Calculated properties

1. tetragonal CuSiP$_{2}$ (space group I$\bar{4}$2d, no. 122): PBEsol, harmonic zero-point energy by PBEsol 49.8 meV per atom, vibrational entropy at 298 K by PBEsol 99.6 J/(mol K)
2. cubic Mg$_{2}$FeH$_{6}$ (space group Fm$\bar{3}$m, no. 225): PBEsol, harmonic zero-point energy by PBEsol 154.9 meV per atom, vibrational entropy at 298 K by PBEsol 90.9 J/(mol K), harmonic heat capacity at 298 K by PBEsol 104.4 J/(mol K)
3. perovskite CaTiO$_{3}$ (space group Pnma, no. 62), element: Ti: PBEsol, harmonic zero-point energy by PBEsol 62.9 meV per atom, vibrational entropy at 298 K by PBEsol 96.5 J/(mol K), harmonic heat capacity at 298 K by PBEsol 98.5 J/(mol K), mean frequency of Ti's vibrations by PBEsol 290 cm⁻¹, root-mean-square displacement of Ti along one axis at 298 K by PBEsol 0.075 Å; vs expt.: standard entropy 93.63 J/(mol K) (perovskite, 298 K), heat capacity 97.65 J/(mol K) (298.15 K, evaluated compilation)
4. cubic K$_{2}$BeVF$_{6}$ (space group Fm$\bar{3}$m, no. 225), element: Be: PBEsol, harmonic zero-point energy by PBEsol 47.4 meV per atom, vibrational entropy at 298 K by PBEsol 245 J/(mol K), harmonic heat capacity at 298 K by PBEsol 216 J/(mol K), mean frequency of Be's vibrations by PBEsol 362 cm⁻¹, root-mean-square displacement of Be along one axis at 298 K by PBEsol 0.125 Å